We ran HSE06 with spin–orbit coupling on the Ga₀.₁₈₇₅Al₀.₈₁₂₅N/In₀.₁₂₅Al₀.₃₇₅Ga₀.₅N heterojunction on a (0001) GaN substrate and found that its conduction-band edge of In0.125Al0.375Ga0.5N above that of Ga0.1875Al0.8125N is -0.963 eV, its calculated band gap of Ga0.1875Al0.8125N is 4.669 eV and its calculated band gap of In₀.₁₂₅Al₀.₃₇₅Ga₀.₅N is 3.254 eV.

We ran r2SCAN on tetragonal barium peroxide and found that its formation energy from the elements is -2.14 eV per atom. Measurements on it find a formation enthalpy of -634.2 kJ/mol (298 K, Kubaschewski thermochemical tables).

When HfZrCr₄ (#22) is calculated with r2SCAN, the magnetic moment is 0.00 Bohr magnetons per atom.

When Mg2Zn5Se2Te5 (R3m) is calculated with PBEsol, the formation energy from the elements is -0.59 eV per atom.

When NiP2Se6 (C2) is calculated with r²SCAN+rVV10, the elastic constant C11 is 79.1 GPa, the elastic constant C12 is 22.7 GPa, the elastic constant C13 is 5.4 GPa, the elastic constant C22 is 80.5 GPa, the elastic constant C23 is 5.6 GPa and the elastic constant C33 is 32.6 GPa.

We ran HSE06 with spin–orbit coupling on the InAs/Ga₀.₅₆₂₅Al₀.₄₃₇₅Sb heterojunction on a (001) InAs substrate and found that its conduction-band edge of Ga0.5625Al0.4375Sb above that of InAs is 1.251 eV, its valence-band edge of InAs above that of Ga0.5625Al0.4375Sb is -0.437 eV, its calculated band gap of InAs is 0.300 eV and its calculated band gap of Ga0.5625Al0.4375Sb is 1.113 eV.

When KTl2VCl6 (R-3) is calculated with r²SCAN+U+rVV10, the formation energy from the elements is -1.52 eV per atom.

We ran r2SCAN on Ag₂WO₄ (silver tungstate) (#58) and found that its hole effective mass along c is 6.9 m_0, its effective hole mass parallel to a is 8.4 m_0 and its effective hole mass parallel to b is 11 m_0.

We ran r²SCAN shifted to the HSE06 gap on Hg2Mo2O7 (P2/c) and found that its static index of refraction (electronic only) is 2.38, its high-frequency dielectric constant ε_∞ is 5.65, its n at 589 nm is 2.51, its Δn (long-wavelength limit) is 0.232, its optical anisotropy Δn (589 nm) is 0.305 and its Abbe no. is 13.

We ran r2SCAN on CsSnF₃ (cesium tin fluoride) (#62) and found that its bulk modulus divided by modulus of rigidity is 1.95, its longitudinal speed of sound is 2.51 km/s, its v_t is 1.38 km/s, its mean acoustic wave velocity is 1.54 km/s, its Debye temperature T_D is 163 K and its κ_ph,min is 0.37 W/m-K.

We ran r²SCAN+rVV10 on amorphous TiO₂-ZnO-Nb₂O₅ (molar ratio 51.9:37.6:10.5) (remark: a learned potential made the glass) and found that its mass density (ρ) is 4.592 g/cm^3, its modulus of elasticity in tension is 104.891 GPa, its mean cation coordination number is 5.226, its bond length (mean) is 1.958 angstrom and its formation energy per atom (E_form) is -2.775 eV per atom.

When Cu2Ga2Te3S (C2) is calculated with r²SCAN with spin–orbit coupling (remark: The undoped crystal's own electrons and holes change the coefficient by 10 μV/K or more up to 10¹⁸ per cm³ at 900 K, and the second set's often at heavier doping and lower temperature too. Those values hang on the gap, and on giving electrons and holes the same relaxation time. r2SCAN usually makes a gap too narrow. HSE06 gives these bands a gap of 1.36 eV), the undoped thermopower at 600 K with ∇T along the direction of best electrical conduction is -506 uV/K, the undoped thermopower at 900 K with ∇T along the direction of best electrical conduction is -331 uV/K, the Seebeck coefficient S of the undoped material at 600 K along the axis of second-highest conductivity is -383 uV/K, the Seebeck coefficient S of the undoped material at 900 K along the axis of second-highest conductivity is -250 uV/K, the Seebeck coeff. (intrinsic, 3rd most conductive direction, 600 K) is -199 uV/K and the Seebeck coeff. (intrinsic, 3rd most conductive direction, 900 K) is -107 uV/K.

When WRu3 (P-6m2) is calculated with r2SCAN, the pressure shift rate of the highest-frequency vibrational mode is 1.7 cm-1/GPa, the −∂ln ν/∂ln V for the topmost phonon mode is 2.58, the minimum mode Grüneisen parameter for frequencies at or above 50 cm-1 is 1.62 and the K_0 is 326 GPa.

We ran r²SCAN+rVV10 on the Ba₂LaAlSe₅ (100) surface (#36) (outermost layer Ba₂LaAlSe₅, subsurface Ba₂LaAlSe₅, from the bulk band edges) and found that its surface electron affinity is 2.95 eV.

We ran r2SCAN on Sr₂Au₅Al₅ (#38) and found that its elastic constant C11 is 134 GPa, its elastic constant C12 is 48.5 GPa, its elastic constant C13 is 62.7 GPa, its elastic constant C22 is 122 GPa, its elastic constant C23 is 71.6 GPa and its elastic constant C33 is 132 GPa.

When Sr₂CeO₄ (distrontium cerate) (#62) is calculated with r2SCAN, the bulk modulus is 37 GPa.